PtBiSe in P213 | DFT (PBEsol) | density of states within about 0.4 eV of the Fermi level 0.432 states/eV per atom | shear modulus (Hill average) 36.05 GPa | Young's modulus (Hill average) 97.30 GPa | elastic constant C11 165.8 GPa | elastic constant C12 78.91 GPa | elastic constant C44 31.81 GPa
LaRu2Si2 in I4/mmm | DFT (PBEsol) | elastic constant C33 182.4 GPa | elastic constant C44 75.37 GPa | Poisson's ratio (Hill average) 0.261 | longitudinal speed of sound in a polycrystal 5.635 km/s | transverse speed of sound in a polycrystal 3.203 km/s | elastic Debye temperature 409.3 K; vs lab value: Debye temperature 320 K (polycrystal, calorimetric, low-temperature specific heat)
SrP₃ in C2/m | HSE06 hybrid DFT | volume 22.2 Å³/atom
BaS·6H₂O in Pmm2 | r²SCAN+rVV10 | volume 8.7 Å³/atom
Ta₂Si(101) surface in I4/mcm, 3.9 Å thick | DFT-LDA | work function 4.39 eV
TeCl₃F₃ in R3m | r²SCAN+D4 | computed least direct gap 2.61 eV
cubic ReO₃ | r2SCAN meta-GGA | mean Fermi velocity 8.933 10⁵ m/s | Drude plasma energy (mean over directions) 5.860 eV | resistivity times mean free path, ρλ (mean over directions) 13.00 10⁻¹⁶ Ω m²; vs lab value: plasma energy 5.5 eV
hexagonal Li₃P | PET-OMat-S (machine-learned potential) | volume 14.6 Å³/atom; vs lab value: volume 14.63 Å³/atom (167 K, diffraction)
NaMgGe in P4/nmm | optB88-vdW | volume 23.9 Å³/atom
LiSr₂Be₂AlO₆ in P3̄m1 | r2SCAN meta-GGA | formation energy -2.84 eV/atom
KHfF5 in Cmce | r2SCAN meta-GGA (remark: without LO-TO splitting) | highest zone-center phonon frequency 635 cm-1
Rb2ZnO2 in Ibam | r2SCAN meta-GGA | formation energy -1.42 eV/atom
RuMo in P3̄m1 | DFT (PBEsol) | lowest optical phonon at the zone centre (negative if imaginary) 68.88 cm⁻¹
NaC2O2 in P21/c | r²SCAN+rVV10 (remark: without LO-TO splitting) | highest zone-center phonon frequency 1828 cm-1
AlCl3 in C2/m, sheet, 3 layers | PBE+D3(BJ) | cleavage energy 0.19 J/m2
W₂CoB₂ in Immm | r2SCAN meta-GGA | computed band gap 0.00 eV